According to DFT-r2SCAN, Ag3 F2 S1 [Immm] has a volume of 16 A^3/atom.
According to r2SCAN+rVV10, C9H12ClCuN5O6 [P-1] has a volume of 10 A^3/atom.
According to PET-OMat-S (machine-learned potential), As1 Hf1 Mn2 P1 [P4/mmm] (1/1 SL) has a volume of 14 A^3/atom.
According to DFT-r2SCAN, Al5 Ba1 In1 Sr4 [P-6m2] has a volume of 30 A^3/atom.
At the BLYP level, wurtzite zinc polonide (+3% (0001) biaxial strain) shows a volume of 37 A^3/atom. In experiments on unstrained ZnPo (F-43m), the volume is 31.39 Å³/atom (diffraction).
At the PET-OMat-S+D3(BJ) (machine-learned potential) level, Al2SbAs [P-4m2] shows a volume of 26 A^3/atom.
According to DFT-PBEsol, tin disulfide (SnS2) [Fd-3m] has a volume of 23 A^3/atom.
According to DFT-r2SCAN, Nd2O3 [P-3m1] has a volume of 15 A^3/atom. When Nd2O3 (P321) is measured, the volume is 15.35 Å³/atom (diffraction).
At the r2SCAN+rVV10 level, Ce1 Ra3 Se7 [Imm2] shows a volume of 33 A^3/atom.
According to LAK, MgO2 [Pa-3] (-1.5% biaxial strain in the (001) plane) has a volume of 9 A^3/atom.
According to DFT-r2SCAN, indium oxyfluoride (InOF) [Fddd] has a volume of 13 A^3/atom. In the lab, it shows a volume of 12.48 Å³/atom (diffraction).
At the SevenNet-l3i5 (machine-learned potential) level, O8 Si2 Ti1 Zr1 [I-4m2] (1/1 SL) shows a volume of 11 A^3/atom.
At the DFT-r2SCAN level, Al3 Cu1 O5 [Pmn2_1] shows a volume of 10 A^3/atom.
According to r2SCAN+U+rVV10, Al1 Ga1 Ni1 O4 [Imma] has a volume of 10 A^3/atom.
At the DFT-r2SCAN level, In2 Pt1 Zr2 [I4_1/amd] shows a volume of 22 A^3/atom.
At the DFT (LDA) level, Ba1 N2 Ti1 [P4/nmm] shows a volume of 15 A^3/atom.